First-principles data

tin silicide (SnSi7) (Cmm2) by GFN1-xTB (tight binding) -> cell volume per atom 24.3 Å³/atom
GaAlO3 (R32), interstitial Al, in the growth that favours it most by r²SCAN with HSE06 band edges -> E_f(q = +3, EF = E_VBM) -6.55 eV
IrPTe (P2_13) by r2SCAN -> highest polar LO phonon frequency 390 1/cm
Al0.5Ga0.5Sb/InAs on In0.0625Ga0.9375Sb(001) by HSE06 + spin-orbit coupling -> electron barrier from Al0.5Ga0.5Sb into InAs -1.291 eV, hole barrier from Al0.5Ga0.5Sb into InAs 0.325 eV, theoretical Eg(Al0.5Ga0.5Sb) 1.189 eV, theoretical Eg(InAs) 0.223 eV
cesium silver niobium telluride (Cs2AgNbTe4) (P-1), temperature: 300 by r²SCAN+rVV10 -> highest principal lattice thermal conductivity (LTC) at 300 K from an r2SCAN phonon BTE calculation 0.30 W/(m K), isotopically pure average lattice thermal conductivity at 300 K (r2SCAN, BTE) 0.28 W/(m K), four-phonon scattering rate of heat-carrying phonons normalized to their total rate at 300 K (Boltzmann equation, r2SCAN functional) 17.4 %, cutoff MFP giving half of the total lattice thermal conductivity at 300 K by the BTE with the r2SCAN meta-GGA 10.3 nm, κL along a at 300 K (BTE, r2SCAN) 0.27 W/(m K), b-axis κl at T = 300 K obtained by solving the BTE with the r²SCAN functional 0.28 W/(m K)
Sn4TeS3 (Pm) by AMSET without the carriers' screening of phonons (r²SCAN's bands fitted to HSE06's, with spin-orbit coupling) -> Fröhlich scattering fraction for electrons in the impurity-free crystal at 600 K 92 %, best-to-worst-axis S²σ ratio at 600 K from AMSET, at the electron concentration that maximizes the best-axis S²σ 2.2, AMSET power factor at 600 K and optimal electron doping along the most favourable axis 41.3 μW/(cm K²), electrical conductivity σ calculated with AMSET for 10¹⁹ cm⁻³ electron doping at 600 K 43 S/cm, electron drift mobility μ computed using AMSET at a carrier density of 10¹⁹ cm⁻³ and 600 K 27 cm2/V·s
potassium thallium manganese chloride (KTl3Mn2Cl9) (P-3m1) by r²SCAN+U+rVV10 -> Mn quadrupolar coupling constant CQ (absolute value) 9.72 MHz, highest Mn NQR frequency 2.92 MHz
TaMoIr2 (P4/mmm) by r²SCAN+SOC -> near-Fermi-level density of states (DOS, window half-width ≈ 0.4 eV) 0.734 states/eV per atom
Hf-Mo-Cr compound Hf2Mo3Cr (R-3m) by r2SCAN -> PDOS(EF) of hafnium 5d orbitals per eV per atom of Hf 0.46, PDOS(EF) of molybdenum 4d orbitals per eV per atom of Mo 0.46, PDOS(EF) of chromium 3d orbitals per eV per atom of Cr 0.69
CrSnF5 (Immm) by r²SCAN + spin-orbit coupling -> orbital magnetic moment of chromium with spins along the b axis -0.028 μ_B
half-Heusler HfCoSb by PBE -> rigidity modulus μ of the isotropic aggregate 82.3 GPa, effective isotropic Young modulus Y 207 GPa, effective isotropic Poisson ratio 0.256, C11 272 GPa, C12 75.3 GPa, C13 75.3 GPa; vs observed: Young's modulus 192 GPa (sound velocities)
Na2PbOTe (P4/mmm) by HSE06 -> strong optical absorption onset E_onset at 10 μm⁻¹ 1.050 eV, R at 589 nm 19.15 %, refractive index at 589 nm 2.493, absorption index k at 589 nm 0.364, refractive index at 193 nm 1.352, absorption index k at 193 nm 1.316
hafnium vanadium germanide (Hf2VGe2) (P4/mbm) by PET-OMat-S (machine-learned potential) -> formation energy per atom -0.59 eV per atom
Ba-Pd-Cu-Zn compound Ba2PdCuZn6 (Fm-3m) by r2SCAN -> electric field gradient (EFG) Vzz at barium nuclei 0.00 ×10²¹ V/m², electric field gradient (EFG) Vzz at palladium nuclei 0.00 ×10²¹ V/m², electric field gradient (EFG) Vzz at copper nuclei 0.00 ×10²¹ V/m², electric field gradient (EFG) Vzz at zinc nuclei -11.5 ×10²¹ V/m², ηQ(Zn) 0.00, Zn quadrupolar coupling constant CQ (absolute value) 33.9 MHz
Lu-Au compound LuAu4 (I4/m) by PBEsol + spin-orbit coupling -> electron–phonon coupling constant λ 0.22, relative contribution of the three lowest phonon branches to λ 35 %, Tc 0.00 K, Tc^aniso 0.00 K, electronic specific heat coefficient γ including electron-phonon enhancement 3.9 mJ/(K² mol of formula units), density of states at the Fermi level for both spins 0.27 per eV per atom
strontium gallium vanadium oxide (Sr2GaVO6) (Fm-3m) by r2SCAN -> bulk-to-shear modulus ratio 1.69, longitudinal elastic wave velocity (vl) 7.60 km/s, transverse elastic wave velocity vt 4.37 km/s, average sound velocity 4.85 km/s, Debye temperature θD 642 K, minimum lattice thermal conductivity 1.8 W/(m K)
Zr-Cr-Fe compound Zr4CrFe3 (P4/mmm) by PET-OMat-S (machine-learned potential) -> C44 45.46 GPa, Poisson's ratio (Voigt–Reuss–Hill average) 0.315, aggregate compressional wave velocity VP 5.402 km/s, polycrystalline transverse sound velocity 2.807 km/s, elastic-constant Debye temperature TD 369.2 K
KAl(CO3)(OH)2 (Cmcm) by r2SCAN -> position of the strongest infrared absorption band 1521 1/cm, intensity of the strongest IR band 1545 km/mol, total IR intensity 7641 km/mol, highest polar LO phonon frequency 3606 1/cm
francium silver gold sulfide (Fr4Ag3AuS4) (C2/m) by PBEsol -> average high-frequency dielectric constant 4.525, zero-frequency electronic refractive index (directional average) 2.127
barium copper phosphide (BaCu3P3) (Pm-3n) by r2SCAN -> 400–700 nm absorption cross section per volume of a sphere in water in the small-particle limit 32 μm²/μm³, 700–1350 nm absorption cross section per volume of a sphere in water in the small-particle limit 4.0 μm²/μm³
WCoRu (Ima2), 99Ru Mössbauer spectrum by r2SCAN -> δ(Ru) relative to metallic Ru -0.05 mm/s, signed quadrupole coupling constant (QCC) of Ru 0.40 mm/s, electric field gradient (EFG) Vzz at ruthenium nuclei 5.12 ×10²¹ V/m², ηQ(Ru) 0.55
Y-Mg-Ag compound Y2Mg3Ag2 (C2/m) by r2SCAN -> PDOS(EF) of yttrium 4d orbitals per eV per atom of Y 1.32, PDOS(EF) of silver 4d orbitals per eV per atom of Ag 0.048
Sr2ZnO2Br2 (C2/m) by r2SCAN -> minimum optical phonon frequency ω_min at the Γ point (imaginary modes negative) 61.15 1/cm, average high-frequency dielectric constant 3.500, zero-frequency electronic refractive index (directional average) 1.871
zirconium nitride (P-3m1) by PBEsol -> density ρ 7.41 g/cc, energy relative to the most stable decomposition products 37 meV per atom, density of states at the Fermi level 0.28 per eV per atom; vs observed: ZrN (B1, Fm-3m): density 7.3 g/cm³ (X-ray)